Simulation summary

r²SCAN+rVV10 predicts that Cs6TiS4 (P63mc) has a largest site-resolved magnetic moment of 0.76 μ_B, a magnetization of 0.00 T and a FM stabilisation energy against the most favourable competing order of -25 meV per magnetic atom.
r²SCAN+rVV10 predicts that CrTa8Nb7S8 (P4mm) has a largest site-resolved magnetic moment of 3.15 μ_B, a magnetization of 0.00 T, an abs(P(E_F)) of 0.00 % and a FM stabilisation energy against the most favourable competing order of -17.7 meV per magnetic atom.
r2SCAN gives Cu3ZnO4 (Fm-3m) a largest site-resolved magnetic moment of 0.47 μ_B, a magnetization of 0.13 T, an abs(P(E_F)) of 84 % and a FM stabilisation energy against the most favourable competing order of -5 meV per magnetic atom.
r²SCAN+U predicts that BaFe4O8Sr (P-31m) has a largest site-resolved magnetic moment of 3.65 μ_B, a magnetization of 0.00 T and a FM stabilisation energy against the most favourable competing order of -322 meV per magnetic atom.
r²SCAN+U predicts that La13Ti10OsO42 (R3) has a largest site-resolved magnetic moment of 1.25 μ_B, a magnetization of 0.00 T and a FM stabilisation energy against the most favourable competing order of -57 meV per magnetic atom.
r2SCAN gives CrRu2Si (Fm-3m) a largest site-resolved magnetic moment of 2.24 μ_B, a magnetization of 0.00 T and a FM stabilisation energy against the most favourable competing order of -71 meV per magnetic atom.
r2SCAN predicts that AlCaO2 (P-1) (remark: the magnetic order is undecided) has a largest site-resolved magnetic moment of 0.03 μ_B, a magnetization of 0.01 T and an abs(P(E_F)) of 38 %.
HSE06 gives Cs3MgCo2FeO8 (P-4) a largest site-resolved magnetic moment of 3.62 μ_B, a magnetization of 0.00 T and a FM stabilisation energy against the most favourable competing order of -319 meV per magnetic atom.
HSE06 gives Ni6SiO8 (Fm-3m) a largest site-resolved magnetic moment of 1.68 μ_B, a magnetization of 0.00 T and a FM stabilisation energy against the most favourable competing order of -93 meV per magnetic atom.
r2SCAN predicts that Al2CeRe4 (Cmmm) has a largest site-resolved magnetic moment of 0.79 μ_B, a magnetization of 0.00 T, an abs(P(E_F)) of 0.00 % and a FM stabilisation energy against the most favourable competing order of -10 meV per magnetic atom.
r2SCAN gives Mo2MnC2 (Cmcm) a largest site-resolved magnetic moment of 2.52 μ_B, a magnetization of 0.00 T, an abs(P(E_F)) of 0.00 % and a FM stabilisation energy against the most favourable competing order of -24 meV per magnetic atom.
r2SCAN gives Co2P-type FeMnP a largest site-resolved magnetic moment of 3.33 μ_B, a magnetization of 1.34 T, an abs(P(E_F)) of 15 % and a FM stabilisation energy against the most favourable competing order of 15 meV per magnetic atom. When FeMnP (Pnma) is measured, the ordered moment is 2.6 μB (for Mn).
r2SCAN gives UBC (Cmcm) a largest site-resolved magnetic moment of 0.96 μ_B, a magnetization of 0.00 T, an abs(P(E_F)) of 0.00 % and a FM stabilisation energy against the most favourable competing order of -23 meV per magnetic atom.
r2SCAN predicts that Al2Fe4Rh (R-3m) has a largest site-resolved magnetic moment of 2.76 μ_B, a magnetization of 0.00 T, an abs(P(E_F)) of 0.00 % and a FM stabilisation energy against the most favourable competing order of -12 meV per magnetic atom.
r²SCAN+U predicts that GaO5Sc2Ti (P-1) (remark: the magnetic order is undecided) has a largest site-resolved magnetic moment of 0.67 μ_B, a magnetization of 0.07 T, an abs(P(E_F)) of 11 % and a FM stabilisation energy against the most favourable competing order of -1 meV per magnetic atom.
r2SCAN predicts that Ba2YCoO5 (P21/c) has a largest site-resolved magnetic moment of 2.70 μ_B, a magnetization of 0.00 T and a FM stabilisation energy against the most favourable competing order of -5 meV per magnetic atom.
HSEsol predicts that CrGa16Se16Sr7Te16 (P2) (remark: the magnetic order is undecided) has a largest site-resolved magnetic moment of 3.66 μ_B and a magnetization of 0.03 T.
r2SCAN gives Ni3Sc3Y2 (P21/c) (remark: the magnetic order is undecided) a largest site-resolved magnetic moment of 0.10 μ_B, a magnetization of 0.04 T, an abs(P(E_F)) of 10 % and a FM stabilisation energy against the most favourable competing order of 3 meV per magnetic atom.
r2SCAN predicts that CuFeGe4Li3Mn4Ni3 (P-43m) has a largest site-resolved magnetic moment of 3.71 μ_B, a magnetization of 1.07 T, an abs(P(E_F)) of 15 % and a FM stabilisation energy against the most favourable competing order of 40 meV per magnetic atom.
r²SCAN+U gives Sc2V2O7 (Fd-3m) a largest site-resolved magnetic moment of 0.82 μ_B, a magnetization of 0.20 T and a FM stabilisation energy against the most favourable competing order of 5 meV per magnetic atom.
r²SCAN+rVV10 predicts that Ni5Si (Cmmm) has a largest site-resolved magnetic moment of 0.46 μ_B, a magnetization of 0.35 T, an abs(P(E_F)) of 53 % and a FM stabilisation energy against the most favourable competing order of 15 meV per magnetic atom.
r2SCAN gives Ni3Zn (I4/mmm) a largest site-resolved magnetic moment of 0.72 μ_B, a magnetization of 0.41 T, an abs(P(E_F)) of 62 % and a FM stabilisation energy against the most favourable competing order of 34 meV per magnetic atom.
r2SCAN predicts that FK2S2V (P2/m) has a largest site-resolved magnetic moment of 1.40 μ_B, a magnetization of 0.00 T and a FM stabilisation energy against the most favourable competing order of -57 meV per magnetic atom.
PBEsol predicts that Fe4Si2Y (Pnnm) (remark: the magnetic order is undecided) has a largest site-resolved magnetic moment of 1.52 μ_B, a magnetization of 0.00 T, an abs(P(E_F)) of 0.00 % and a FM stabilisation energy against the most favourable competing order of -18 meV per magnetic atom.